First-principles data

Crystal & Space group & Method & Result & measured \\
\hline
Cu2 Eu1 F8 K1 & I422 & HSE06 & calculated smallest direct band-gap energy Eg,dir 4.07 eV & - \\
C₂₈H₁₈N₄O₈Zn₂ & P-1 & HSE06 & calculated smallest direct band-gap energy Eg,dir 4.03 eV; calculated energy gap including spin-orbit interaction 4.03 eV & - \\
Mg1 Se2 Zn1 & P-4m2 & GW (G0W0 from r2SCAN) & calculated smallest direct band-gap energy Eg,dir 3.58 eV; renormalisation factor Z at the valence-band maximum 0.78; renormalisation factor Z at the conduction-band minimum 0.81; calculated energy gap including spin-orbit interaction 3.46 eV; calculated spin-orbit-corrected direct band-gap energy 3.46 eV & - \\
Ce1 Cl6 Rb1 Sc1 & C2/c & HSE06 & calculated smallest direct band-gap energy Eg,dir 1.46 eV & - \\
Eu2 Nb1 O7 Sc1 & Imma & HSE06 & calculated smallest direct band-gap energy Eg,dir 2.63 eV & - \\
Cu2ZnSiTeS3 & Cm & HSE06 & calculated smallest direct band-gap energy Eg,dir 1.90 eV & - \\
Cu1 Rb1 S3 Zr1 & Cmcm & PBE0 & calculated smallest direct band-gap energy Eg,dir 2.23 eV & band gap = 1.44 eV (diffuse reflectance) \\
Ba1 Ca1 O4 Si1 & P2₁/m & HSE06 & calculated smallest direct band-gap energy Eg,dir 6.24 eV; calculated energy gap including spin-orbit interaction 6.25 eV & - \\
Ca2 S3 Sr1 & Immm & HSE06 & calculated smallest direct band-gap energy Eg,dir 3.98 eV; calculated energy gap including spin-orbit interaction 3.39 eV & - \\
Rb₂LiCmCl₆ & Fm-3m & HSE06 & calculated smallest direct band-gap energy Eg,dir 6.16 eV; calculated energy gap including spin-orbit interaction 5.66 eV & - \\
C₁₂H₁₁N₅O & P2₁ & HSE06 & calculated smallest direct band-gap energy Eg,dir 3.40 eV; calculated energy gap including spin-orbit interaction 3.37 eV & - \\
Bi2 O6 Sr1 & P-31m & HSE06 & calculated smallest direct band-gap energy Eg,dir 2.91 eV; calculated energy gap including spin-orbit interaction 2.81 eV; calculated spin-orbit-corrected direct band-gap energy 2.94 eV & optical gap = 2.0 eV (diffuse reflectance) \\